TASK gives Mg2SnSiAs4 (I-4) an electron band mass of 0.48 m₀.
r2SCAN shifted to the HSE06 gap gives LiRaRhF<sub>6</sub> (P312) a long-wavelength limit of the optical refractive index n<sub>∞</sub> of 1.55, a high-frequency dielectric constant ε<sub>∞</sub> of 2.39, an index of refraction at 589 nm of 1.56, a Δn (long-wavelength limit) of 0.004, a birefringence at 589 nm of 0.005 and an Abbe number of 59.
r2SCAN predicts that Sc<sub>3</sub>HfRh<sub>4</sub> (R-3m) has a shear modulus μ of 26.8 GPa, a Young's modulus of elasticity of 76.1 GPa, a Poisson's ratio σ of 0.42, a crystallographic density D<sub>x</sub> of 8.97 g/cm3, a bulk modulus B of 159 GPa and an elastic anisotropy (universal index) of 7.0.
r2SCAN with HSE06 band edges gives Al<sub>Ca</sub> in Ca<sub>3</sub>Al<sub>2</sub>O<sub>6</sub> (I4/mmm) (on the 2a site, fractional coordinates 0, 0, 0) an unpaired electron number in the q = +1 state of 0.00 and an unpaired electron number in the q = 0 state of 1.
r2SCAN gives Ho2(C2O4)(HPO3)2·4H2O (P-1) a high-frequency dielectric constant ε<sub>∞</sub> of 2.60, an ε<sub>0</sub> − ε<sub>∞</sub> of 3.46, a refractive index n of 1.61, an optical anisotropy Δn of 0.087, a reflectance in the transparent region below the gap of 0.055 and a high-frequency polarizability α<sub>∞</sub> of 25.5 Å³ per formula unit.
r2SCAN gives Sc6RhAl2 (P-62m) an unscreened plasma frequency of 2.69 eV, an rms Fermi velocity ⟨v_F²⟩^(1/2) of 2.88 ×10⁵ m/s, a bulk resistivity × electron mean free path of 21.5 ×10⁻¹⁶ Ω m², a lowest Drude plasma frequency of 1.74 eV, a maximum plasma frequency of 3.96 eV and a product of bulk resistivity and mean free path (ρ<sub>0λ</sub>) along the optimal axis of 10.9 ×10⁻¹⁶ Ω m².
r2SCAN gives La<sub>3</sub>Mg<sub>3</sub>Pd<sub>2</sub>Au (P-62m) a 5d orbital population per La atom (occupied states) of 2.4, an occupied La 5d band centre relative to E<sub>F</sub> of -1.87 eV, a 4f orbital population per La atom (occupied states) of 0.2, an occupied La 4f band centre relative to E<sub>F</sub> of -1.68 eV, a 4d orbital population per Pd atom (occupied states) of 9.3 and an occupied Pd 4d band centre relative to E<sub>F</sub> of -3.33 eV.
r2SCAN predicts that Sc<sub>6</sub>FeCo (I4/mmm) has a volume per atom of 20.6 A^3/atom.
Experiment gives UO2(OH)2 (Pbca) a formation enthalpy of -1533.8 kJ/mol (β, orthorhombic, 298.15 K). r2SCAN+rVV10 gives UO<sub>2</sub>(OH)<sub>2</sub> (Pbca) a formation enthalpy of -2.31 eV atom⁻¹.
r2SCAN gives KFeZrS<sub>3</sub> (Cmcm) a spin polarization of the current of -100 %.
MACE-MPA-0 (machine-learned potential) predicts that NaAs<sub>3</sub>O<sub>4</sub>Br<sub>2</sub> (Amm2) has a formation enthalpy of -1.16 eV atom⁻¹.
Experimentally, Sr2MgMoO6 (I4/m) has a band gap of 2.7 eV (powder, diffuse reflectance). HSE06 predicts that Sr2MgMoO6 (I4/m) has a computed lowest direct bandgap of 3.56 eV and a computed E<sub>g</sub> (with SOC) of 3.53 eV.
r2SCAN+rVV10 gives C19H15N3 (P-1) a volume per atom of 9.3 A^3/atom.
PET-OMat-S (machine-learned potential) predicts that NbSnO4 (Cmmm) has a wavenumber of the lowest-lying optical phonon at the Brillouin zone centre (negative if imaginary) of 136.7 1/cm.
r2SCAN+rVV10 with HSE06 band edges gives O<sub>S</sub> in β-HgS (F-43m) a (+2/0) level relative to the valence band maximum of 0.17 eV and a (+2/0) level's depth below the conduction band minimum of 0.22 eV.
r2SCAN+rVV10 gives Cs<sub>3</sub>TaTe<sub>2</sub>S<sub>2</sub> (Fmm2) a NN Ta–S separation of 2.24 Å, a NN Ta–Te separation of 2.65 Å and a NN Cs–S separation of 3.44 Å.